DFT results

r2SCAN+rVV10 run on Bi5Hg2Li5 (No. 107) finished: formation energy = -0.3 eV per atom
r2SCAN+rVV10 run on ZnHgTl2S4 (No. 156) finished: formation energy = -0.4 eV per atom
r2SCAN+SOC run on ordered W0.5Mo0.5N (No. 187) (remark: doubtful: it includes the strain energy of another functional's geometry) finished: formation energy = -0.4 eV per atom
r²SCAN run on MoSrSe4 (No. 88) finished: formation energy = -0.9 eV per atom
HSE06 run on PbCu2HgS4 (I-42m) finished: formation energy = -0.3 eV per atom
r²SCAN run on ordered Zr0.5Ti0.5Be2 (No. 216) finished: formation energy = -0.2 eV per atom
r2SCAN+U run on MnCaSr3O5 (No. 12) finished: formation energy = -2.8 eV per atom
r²SCAN run on TaCsO3 (No. 160) finished: formation energy = -2.7 eV per atom
PET-MAD-S 1.6 (machine-learned potential) run on HfTa3C4 (P4/mmm) finished: formation energy = -0.8 eV per atom
r2SCAN+U run on CoBa3O4 (No. 11) finished: formation energy = -2.4 eV per atom
LDA run on MoSeTe (Pm) finished: formation energy = -0.4 eV per atom
r2SCAN+rVV10 run on SnZn2Se4 (No. 82) finished: formation energy = -0.6 eV per atom
r²SCAN run on ZnCo8Fe14Zr6 (No. 225) finished: formation energy = -0.2 eV per atom
r2SCAN+rVV10 run on ScHCl (R-3m) finished: formation energy = -1.6 eV per atom
PBEsol run on C49 TiSi2 (Cmcm) finished: formation energy = -0.7 eV per atom [measured: TiSi2 (Fddd): formation enthalpy -171 kJ/mol, or -0.591 eV/atom (solute-solvent drop calorimetry)]
r²SCAN run on Pb2Pt3O8 (C2/m) finished: formation energy = -0.8 eV per atom